Task: estimate the HSE06 result for CsNbS2 in P-6m2.
Answer: theoretical lowest direct bandgap 1.251 eV

Q: What does r²SCAN give for Bi6O8S in R-3 (at p = 5 GPa)?
A: The theoretical lowest direct bandgap is 2.336 eV.

When HgBr2 (Cmc21) at ambient pressure is measured, the band gap is 3.6 eV.
Task: estimate the HSE06@PBE result for mercuric bromide (HgBr2) in Cmc21 (at p = 4.5 GPa).
Answer: theoretical lowest direct bandgap 2.608 eV

Task: estimate the LDA result for the (11-20) surface plane of KMg2Cd2As3 in R-3m (11.0 Å thick).
Answer: theoretical lowest direct bandgap 0.563 eV

Task: estimate the HSE06+D3 result for C4H9NO4S in Pc.
Answer: theoretical lowest direct bandgap 5.782 eV

Q: What does GGA-PBEsol give for CuCNSe in P63mc?
A: The theoretical lowest direct bandgap is 1.804 eV.

In the lab, Mg2GeO4 (spinel, Fd-3m) shows an optical gap of 5.1 eV (film, spectroscopic ellipsometry).
Task: estimate the sX-LDA result for magnesium orthogermanate (Mg2GeO4) in Fddd.
Answer: theoretical lowest direct bandgap 4.711 eV

Q: What does HSE06 give for KIrS2 in R3m (+3% [0001] uniaxial strain)?
A: The theoretical lowest direct bandgap is 2.421 eV, the E_strain is 4.869 meV per atom and the uniaxial stress σ (positive in tension) is 2.562 GPa.

Q: What does HSE06 give for AuLiCuPSe4 in I-4 (+1.5% [001] uniaxial strain)?
A: The theoretical lowest direct bandgap is 1.508 eV, the E_strain is 0.490 meV per atom and the uniaxial stress σ (positive in tension) is 0.478 GPa.

Task: estimate the TPSSh result for Nb2Rh2TlSb in I-42d.
Answer: theoretical lowest direct bandgap 0.895 eV

Task: estimate the HSE06 result for CsSnSbBr6 in P312.
Answer: theoretical lowest direct bandgap 3.291 eV

Task: estimate the GW (G0W0 from r2SCAN) result for Ag2Te in Cmcm.
Answer: theoretical lowest direct bandgap 0.969 eV

Q: What does SCAN give for LaGaSe2 in P21 (+1% equibiaxial strain in (001))?
A: The theoretical lowest direct bandgap is 1.088 eV.

Q: What does TASK give for CsTlCu2Br3Cl in P1 (+2.4% equibiaxial strain in (001))?
A: The theoretical lowest direct bandgap is 3.637 eV.

Task: estimate the GGA-PBEsol result for CuNiSbS3 in P212121 (+0.5% biaxial strain in the (001) plane).
Answer: theoretical lowest direct bandgap 0.248 eV

Task: estimate the r2SCAN+rVV10 result for Sb2STe2 in P2/m (ε = +2% along [010], all other strain components zero).
Answer: theoretical lowest direct bandgap 0.333 eV

Q: What does HSE06 give for TiSiC2 in P63mc (shear strain of +1.2% between the [0001] and [11-20] directions)?
A: The theoretical lowest direct bandgap is 1.886 eV.

Task: estimate the r2SCANh result for Cd3HgS2Se2 in R3m (+2% equibiaxial strain in (10-10)).
Answer: theoretical lowest direct bandgap 1.010 eV, E_strain 5.075 meV per atom and mean in-plane normal stress in the tension-positive convention 1.504 GPa

Q: What does GFN1-xTB (tight binding) give for Ge2Si7C in Imm2 (shear strain of +3% between the [010] and [100] directions) (remark: doubtful: the gap is so narrow that the bands may be crossed or inverted)?
A: The theoretical lowest direct bandgap is 0.134 eV.

Task: estimate the TPSSh result for Na4BaAs2 in R-3m.
Answer: theoretical lowest direct bandgap 1.165 eV

Task: estimate the HSE06 result for CdPb2SeTe2 in I-4m2 (constrained to the CdHg2SeTe2 lattice).
Answer: theoretical lowest direct bandgap 0.790 eV

Measurements on MoTe2 (P63/mmc) find a smallest direct gap of 1.06 eV (roughly, as the A exciton's energy, at an unstated temperature, by spectroscopic ellipsometry, on exfoliated multilayer flakes).
Task: estimate the TASK result for 2H-MoTe2 in P63/mmc (+3% shear strain between [11-20] and [0001]).
Answer: theoretical lowest direct bandgap 1.148 eV

Task: estimate the DD-PBE0 result for InTaF6 in R-3.
Answer: theoretical lowest direct bandgap 7.196 eV

Task: estimate the GGA-PBEsol result for Ba3ZnAs2O in P4/mmm (at p = 2 GPa).
Answer: theoretical lowest direct bandgap 0.193 eV